## Ga1 Ir3 Zr2 (P6₃/mmc)
r2SCAN results
computed energy band gap: 0.0 eV

## Ba1 Cr1 Cu1 F7 (C2)
r²SCAN+U results
computed energy band gap: 1.4 eV

## F2 Sr1 (P4₂/mnm)
r²SCANh results
computed energy band gap: 8.0 eV

## Br8 Sn1 Zr1 (P2)
HSE06+D3 results
computed energy band gap: 2.8 eV

## ordered Ba₀.₂₅Ca₀.₇₅Ge₂ (R32)
rev-vdW-DF2 results
computed energy band gap: 0.0 eV

## O1 Sb3 Se3 (P6₃/m)
HSE06 results
computed energy band gap: 0.0 eV

## NaRa4Bi3O12 (Im-3m)
r2SCAN results
computed energy band gap: 1.0 eV

## Zr3Pd2ZnAl3 (P-62m)
r2SCAN results
computed energy band gap: 0.0 eV

## Mn1 P1 Ta1 (Pnma)
r2SCAN results
computed energy band gap: 0.0 eV

## Hg1 O5 Tl1 V1 (C2/c)
HSE06 results
computed energy band gap: 2.4 eV

## Rb3SiTe3 (C2/m)
PBEsol results
computed energy band gap: 1.7 eV

## Au1 Ni1 Zr2 (P4mm)
r²SCAN-L results
computed energy band gap: 0.0 eV

## Ge2 O6 Ti1 (P4₂/mnm)
DD-r²SCANH with spin-orbit coupling results
computed energy band gap: 3.9 eV

## olivine-type CaCoGeO₄
HSE06 results
computed energy band gap: 4.0 eV

## Au5 Ca6 Pd1 (Cmmm)
r2SCAN results
computed energy band gap: 0.0 eV

## Co3OF5 (P-1)
HSE06 results
computed energy band gap: 2.5 eV

## TaWMo2, (010) film, about 9 Å thick (on the ordered crystal's own axes), with Ti for the outermost Mo
PBEsol results
computed energy band gap: 0.0 eV

## NdCu2O4 (C2/c)
r2SCAN results
remark: 4f levels left out
computed energy band gap: 0.4 eV

## YbGa (Pm-3m)
r2SCAN results
computed energy band gap: 0.0 eV

## Ni2SeS3 (P-3m1)
HSE06 results
computed energy band gap: 0.0 eV

## As1 S24 Sn11 (R3̄)
r²SCAN+rVV10 results
computed energy band gap: 0.1 eV

## CuFeS2 (I-42d), on the r2SCAN structure
LC-ωPBE results
computed energy band gap: 6.1 eV
measured: band gap = 0.53 eV

## Ag2 Al1 Mg1 S4 (I4̄)
HSE06 results
computed energy band gap: 0.0 eV

## Bi2 Fe1 Ga1 O6 (R3)
r²SCAN+U results
computed energy band gap: 2.5 eV

## ε-Ag₃Sn, +2% (100) biaxial strain, out-of-plane dimension fixed
HSE06 results
computed energy band gap: 0.0 eV
measured: unstrained Ag3Sn (Pmmn): band gap = 0 eV (a metal, no gap)

## B3 In1 N4 (P4̄3m), pressurized to 6 GPa
HSE06 results
computed energy band gap: 4.7 eV

## Ba3 Pd1 Sb2 (Pnma)
r²SCAN+rVV10 results
computed energy band gap: 0.4 eV

## TlPbBiMg3In2O12 (R3)
HSE06 results
computed energy band gap: 2.1 eV

## CH₆N₆O₅ (P1̄)
HSE06 results
computed energy band gap: 4.8 eV

## As1 Li2 Rb1 Se4 (I4̄2m)
HSE06 results
computed energy band gap: 1.9 eV

## C3 Ca3 Se1 (P6̄m2), -0.75% uniaxial strain parallel to [0001]
HSE06 results
computed energy band gap: 1.9 eV

## S2 Ta1 (P4₂/mnm)
PBEsol results
computed energy band gap: 0.0 eV